Ba2LaTaO6 (space group C2/m), at 5 GPa by r²SCAN -> volume 16 Å^3/atom
spinel-type K₂ZnC₄N₄ by optB88-vdW -> volume 22 Å^3/atom [measured: volume = 22.41 Å³/atom (diffraction)]
Mg7NiMn6O14 (space group R-3) by r²SCAN+U -> volume 10 Å^3/atom
AgBF₄ (space group Cmcm) by r²SCAN -> volume 13 Å^3/atom [measured: AgBF4 (Pnma): volume = 12.09 Å³/atom (diffraction)]
RuCo₃Zr₄ (space group Pmmm) by r²SCAN -> volume 17 Å^3/atom
Cs₃PF₆Te (space group P4/mbm) by r²SCAN+rVV10 -> volume 29 Å^3/atom
cubic perovskite CoSrO₃ (space group Pm3̄m) by r²SCAN -> volume 11 Å^3/atom [measured: volume = 11.23 Å³/atom (diffraction)]
SnY₅Se₄ (space group I4/m) by PBEsol -> volume 24 Å^3/atom
chalcopyrite CuGaS2 (space group I-42d) by HSE06 -> volume 19 Å^3/atom [measured: volume = 18.72 Å³/atom (diffraction)]
rock-salt CaTe (space group Fm3̄m) by r²SCAN -> volume 33 Å^3/atom [measured: volume = 31.93 Å³/atom (diffraction)]
sulvanite NbCu₃S₄ (space group P4̄3m) by PBE+D3 -> volume 20 Å^3/atom [measured: volume = 20.80 Å³/atom (294 K, diffraction)]
MoPt2Al (space group P4/mmm) by r²SCAN -> volume 15 Å^3/atom